When Ca<sub>3</sub>Cr<sub>3</sub>N<sub>5</sub> (space group P-1, No. 2) is calculated with r²SCAN, the mean atomic volume is 13.3 A^3/atom.
When CuP<sub>2</sub>Zr<sub>6</sub> (space group P-62m, No. 189) is calculated with PET-MAD-S 1.6 (machine-learned potential), the mean atomic volume is 18.9 A^3/atom.
When AgAuCoSn<sub>2</sub> (space group P3m1, No. 156) is calculated with SevenNet-0 (machine-learned potential) (remark: doubtful: it relaxed to a cell whose proportions differ from the given one's by over 8%), the mean atomic volume is 20.0 A^3/atom.
We ran PBEsol on Be<sub>2</sub>Pb<sub>5</sub>S<sub>4</sub>Se<sub>3</sub> (space group R3m, No. 160) and found that its mean atomic volume is 23.3 A^3/atom.
We ran HSE06 on Ba3HfZr2Sb6 (space group C2/m) and found that its mean atomic volume is 32.2 A^3/atom.
When C<sub>12</sub>H<sub>17</sub>NO<sub>3</sub> (space group P-1, No. 2) is calculated with r²SCAN+rVV10, the mean atomic volume is 8.7 A^3/atom.
When YAt2Br (space group C2/m) is calculated with r²SCAN+rVV10, the mean atomic volume is 42.7 A^3/atom.
When CuOSSc (space group R3m, No. 160) is calculated with PBEsol, the mean atomic volume is 16.1 A^3/atom.
When Pd<sub>2</sub>SnZr (space group P6<sub>3</sub>/mmc, No. 194) is calculated with PET-OMAD-S (machine-learned potential), the mean atomic volume is 18.1 A^3/atom.
When TaW<sub>7</sub> (space group C2/m, No. 12) ([100] axis strained uniaxially by -0.8%) is calculated with EAM (force field), the mean atomic volume is 16.0 A^3/atom.
Experiment gives BaCoF4 (Cmc21) a volume of 15.02 Å³/atom (diffraction). We ran r²SCAN+U on BaCoF<sub>4</sub> (space group I4/mcm, No. 140) and found that its mean atomic volume is 16.7 A^3/atom.
We ran r²SCAN+rVV10 on Rb2Ag2HgCl6 (space group R-3m) and found that its mean atomic volume is 30.1 A^3/atom.
When Fe<sub>7</sub>Zr<sub>2</sub> (space group C2/m, No. 12) is calculated with r²SCAN, the mean atomic volume is 14.0 A^3/atom.
We ran r²SCAN on AsGa<sub>2</sub>In<sub>3</sub>P<sub>4</sub> (space group Imm2, No. 44) (-1% equibiaxial strain in (001)) and found that its mean atomic volume is 23.7 A^3/atom.
When Br<sub>4</sub>ClPu<sub>2</sub> (space group R-3m, No. 166) is calculated with r²SCAN+rVV10, the mean atomic volume is 31.6 A^3/atom.
When InRh<sub>3</sub>S<sub>2</sub>Sn (space group R-3m, No. 166) is calculated with r²SCAN, the mean atomic volume is 17.8 A^3/atom.